Calculated properties

When alpha-magnesium antimonide is calculated with HSE, the average volume per atom is 26.1 Å³ per atom. When it is measured, the volume is 26.18 Å³/atom (diffraction).
We ran r²SCAN on CdKP3O9 (space group P-6c2) and found that its ΔE_hull is 0.0 meV atom⁻¹, its cohesive energy E_c is 4.97 eV atom⁻¹ and its crystal density is 3.17 g/cm^3.
We ran HSE on SrZnO2 (space group R-3m) (-1% biaxial strain in the (10-10) plane) and found that its calculated minimum vertical band gap is 4.524 eV. In the lab, SrZnO2 (Pnma) shows a band gap of 3.95 eV (nanostructure, optical absorption edge).
When YbNi5Si3 (space group Pnma) is calculated with HSE, the calculated energy gap is 0.00 eV.
When p-type carriers in AgSrAsO4 (space group Cmcm) is calculated with r2SCAN+SOC, the maximum PF/τ at 300 K is 21 ×10¹⁰ W/(m K² s), the maximum PF/τ at 600 K is 45 ×10¹⁰ W/(m K² s) and the maximum PF/τ at 900 K is 56 ×10¹⁰ W/(m K² s).
When SnSb4Te7 (space group P-3m1) is calculated with r2SCAN+rVV10, the minimum antimony–tellurium bond distance d_min is 3.00 Å and the minimum tin–tellurium bond distance d_min is 3.13 Å.
When the P_{Si}–Ti_{Si} complex in β-silicon nitride is calculated with HSE, the binding energy for p-type limit, E_F = E_v (energy cost of separating the pair) is 0.18 eV, the binding energy for E_F = E_v + E_g/2 (energy cost of separating the pair) is 0.22 eV and the binding energy for neutral defects (energy cost of separating the pair) is 2.07 eV.
When InGaZnO4 (space group R3m) (at 16 GPa) is calculated with r²SCAN, the lattice parameter along the a axis is 3.239 Å, the lattice parameter c is 25.14 Å, the crystal density is 6.846 g/cm^3, the average nearest-neighbor distance ⟨d_NN⟩ is 1.935 Å, the shortest bond length from Zn to its first coordination sphere is 1.914 Å and the longest center-to-vertex distance in the Zn coordination polyhedron is 1.944 Å. Experiment gives InGaZnO4 (R-3m) a density of 6.1 g/cm³ (single crystal, epitaxial film, X-ray reflectivity).
We ran r²SCAN on cesium sodium hexacyanoferrate(III) (space group P2_1/c) and found that its cesium electric field gradient (V_zz) is -2.54 ×10²¹ V/m², its EFG asymmetry parameter η at the Cs site is 0.88, its magnitude of C_Q(Cs) is 0.210 MHz, its highest Cs NQR frequency is 0.041 MHz, its sodium electric field gradient (V_zz) is -0.22 ×10²¹ V/m² and its EFG asymmetry parameter η at the Na site is 0.82.
We ran r²SCAN on TiCu2O3 (space group Cmc2_1) and found that its average volume per atom is 13.7 Å³ per atom.
We ran derived from displacements and Berry phases for the dielectric response (r2SCAN+U) on V4Sr4O11 (space group Cmmm) and found that its wavenumber of the lowest infrared-active vibration is 85 cm^-1.
We ran r2SCAN+rVV10 on a film of monoclinic La2SiO5(010) on monoclinic Zn2V2O7(021) and found that its W_sep is 1.09 J/m², its shortest nearest-neighbor distance across the interface is 1.88 Å and its interface dipole (ID) is -0.98 eV.
When Fe5Co2Ni (space group R3m) is calculated with GGA-PBEsol, the density of states within about 0.2 eV of the Fermi energy is 1.064 states/eV per atom, the spin polarization around the Fermi energy is -58.92 % and the largest atomic spin magnetic moment is 2.633 μ_B.
When Pm-3m VTc(111) on R-3m NiBr2(0001) is calculated with r2SCAN+rVV10, the shortest nearest-neighbor distance across the interface is 2.53 Å and the interface dipole (ID) is -0.78 eV.
When Ca vacancy in Ca3B2N4 (space group Pnnm) (site 2a at 0 0 0) is calculated with r2SCAN with HSE06 band edges (remark: further charges may be stable), the N_unpaired (q = -1) is 1 and the N_unpaired (q = -2) is 0.00.
We ran r2SCAN+SOC on ZnInON (space group Pca21) and found that its spin splitting of the valence band is 0.00 meV, its valence-band spin-splitting strength α_v is 0.09 eV Å and its magnitude of the conduction-band spin splitting is 0.00 meV.